Simulation summary

## ScTa2C3 in #71
DFT (r2SCAN) results
mean atomic volume: 11 A^3/atom

## CuCo4Pd2Te12 in C2, (001) surface
RPBE results
remark: relaxed again to a volume 9% larger than its try's
energy of adsorption of CH3 (GGA-RPBE): 0.79 eV

## TiCu5Ga2 in #123
DFT (r2SCAN) results
4p orbital population per Ga atom (occupied states): 3.0
Ga 4p-band center vs. EF (occupied states): -3.74 eV

## CeSi5 in #71
DFT (r2SCAN) results
5d orbital population per Ce atom (occupied states): 2.6
Ce 5d-band center vs. EF (occupied states): -3.18 eV
4f orbital population per Ce atom (occupied states): 1.1
Ce 4f-band center vs. EF (occupied states): -0.61 eV
3p orbital population per Si atom (occupied states): 2.6
Si 3p-band center vs. EF (occupied states): -3.92 eV

## CaF2-type iron disilicide, biaxially strained by +1.2% in the (001) plane
PET-OMat-S (machine-learned potential) results
mean atomic volume: 13 A^3/atom
observed: unstrained FeSi2 (P4/mmm): volume = 12.47 Å³/atom (diffraction)

## BaRhAl in #62
DFT (r2SCAN) results
Al-site Vzz: 2.97 ×10²¹ V/m²
EFG asymmetry parameter η at the Al site: 0.02
unsigned quadrupole coupling constant (QCC) of Al: 10.5 MHz
highest Al NQR frequency: 3.16 MHz

## Cr2S3 (chromium sesquisulfide) in #167
DFT (r2SCAN) results
unsigned quadrupole coupling constant (QCC) of S: 7.52 MHz
highest S NQR frequency: 3.76 MHz

## Hf2Ni2Rh4C in #139
DFT (r2SCAN) results
CIE 1976 lightness: 79
colour parameter a*: 0.00
b*: 2
CIELAB chroma C*: 2

## BaCaWO3F4 in #9
DFT (PBEsol) results
mass per unit volume: 5.552 g/cc
mean nearest-neighbour distance: 2.049 angstrom
unit cell dimension a: 9.643 angstrom
lattice parameter b: 10.11 angstrom
lattice constant c: 7.371 angstrom
lattice angle β of the conventional cell: 126.1 degrees

## tetragonal Hf3Si2(110)/cubic KZnF3(110) interface
r2SCAN+rVV10 with HSE06 band edges results
remark: this method failed a lab check: a barrier's change between two metals on one substrate
electron barrier height: 1.18 eV
hole barrier height: 5.20 eV

## FeIr3 in Pm-3m
DFT (r2SCAN) results
magnitude of the Fe spin magnetic moment with spin-orbit coupling: 3.18 Bohr magnetons

## CeAgVO5 in #15
hybrid DFT (HSE06) results
computed energy band gap: 3.2 eV

## cubic antiperovskite Ca3GeO in #221
DFT (PBEsol) results
computed E_gap (HOMO-LUMO): 0.000 eV

## Ag2ZnP2O7 (silver zinc pyrophosphate) in #136
DFT (r2SCAN) results
hole effective mass in the ab plane: 21 m_0
mh* (∥ c): 38 m_0

## Sr3AsN in Pnma, at 300 K
r2SCAN+rVV10 results
phonon frequency at 50% of cumulative κ_lat (grain size 100 nm): 76 cm-1
phonon frequency at 90% of cumulative κ_lat (grain size 100 nm): 326 cm-1

## HfCuAl in Imm2
DFT (r2SCAN) results
imaginary dielectric function ε2 (interband only) at 3 eV: 11
imaginary dielectric function ε2 (interband only) at 5 eV: 12

## ErBi2O4Cl in #123, temperature: 600 K
DFT (r2SCAN) results
median phonon group velocity (heat-carrying modes, minimum-κ direction): 1.3 km s⁻¹
median heat-carrier lifetime in the least thermally conductive direction: 11 ps

## BaSr3Bi2O in I4mm
r2SCAN+rVV10 results
largest phonon frequency in the Brillouin zone: 359 cm-1
maximum longitudinal phonon frequency at the Gamma point: 301 cm-1
average phonon wavenumber: 119 cm-1
Debye temperature ΘD based on the mean phonon frequency ⟨ω⟩: 228 K
widest gap in the phonon density of states: 19 cm-1
ZPE: 22.1 meV/atom

## Lu2Co3Ga9 in Cmcm
DFT (r2SCAN) results
mean atomic volume: 15 A^3/atom

## GaNbN2 in #194
DFT (PBEsol) results
bulk modulus B: 284 GPa

## ordered Mg0.75Cd0.25O in #31
r2SCANh results
computed energy band gap: 3.6 eV

## Th2RuIr3Si4 in #115
DFT (r2SCAN) results
N_6d(EF) of Th in states/(eV·Th atom): 0.59
N_5f(EF) of Th in states/(eV·Th atom): 0.18
N_4d(EF) of Ru in states/(eV·Ru atom): 0.40
N_5d(EF) of Ir in states/(eV·Ir atom): 0.29
N_3p(EF) of Si in states/(eV·Si atom): 0.24

## hexagonal LaZn5(10-10)/chalcopyrite CuAlTe2(001) stack
r2SCAN+rVV10 results
remark: this method failed a lab check: work of separation
W_sep: 1.63 J/m²

## ordered Al0.6Ga0.4N in #119
hybrid DFT (HSE06) results
computed energy band gap: 4.3 eV
observed: Al0.6Ga0.4N (alloy, wurtzite, P63mc): band gap = 4.72 eV (film, 295 K, optical transmission)

## LaCuSe2 in #14
DFT (r2SCAN) results
frequency of the most intense IR-active phonon: 152 cm-1
infrared intensity IIR of the strongest IR-active phonon: 119 km/mol
total intensity of the IR-active modes: 963 km/mol
largest ωLO among the polar modes: 213 cm-1

## Cu2CdSiSe4 in #121
r2SCAN shifted to the HSE06 gap results
ordinary-ray index of refraction at a wavelength of 589 nm: 2.97
refractive index at 589 nm for light polarized along c: 3.05

## CuMgO2 in C2/m
r2SCAN+U results
max. atomic moment: 0.68 Bohr magnetons
magnetisation μ0M: 0.00 T
energy of the lowest non-ferromagnetic order relative to the ferromagnetic state: -5 meV per magnetic atom

## MgNiGe in Pnma
DFT (r2SCAN) results
imaginary dielectric function ε2 (interband only) at 0.5 eV: 45
imaginary dielectric function ε2 (interband only) at 0.75 eV: 46
imaginary dielectric function ε2 (interband only) at 1 eV: 45
imaginary dielectric function ε2 (interband only) at 1.25 eV: 33
imaginary dielectric function ε2 (interband only) at 1.5 eV: 22
imaginary dielectric function ε2 (interband only) at 2 eV: 14

## ZnSiBi2 in #122
DFT (r2SCAN) results
mean atomic volume: 31 A^3/atom

## CsAg3Se2 in #164
r2SCAN+rVV10 results
hole effective mass in the ab plane: 0.57 m_0
mh* (∥ c): 1.0 m_0

## dolomite calcium magnesium carbonate in #148, temperature: 600 K
DFT (r2SCAN) results
wavenumber below which vibrational modes carry 50% of the heat current: 97 cm-1
wavenumber below which vibrational modes carry 90% of the heat current: 238 cm-1

## In4As3Bi in #215
DFT (r2SCAN) results
Voigt–Reuss–Hill shear modulus: 24.56 GPa
polycrystalline Young's modulus (Hill): 63.43 GPa
second-order elastic constant C11: 72.56 GPa
second-order elastic constant C12: 39.72 GPa
second-order elastic constant C44: 32.16 GPa
ν_VRH: 0.291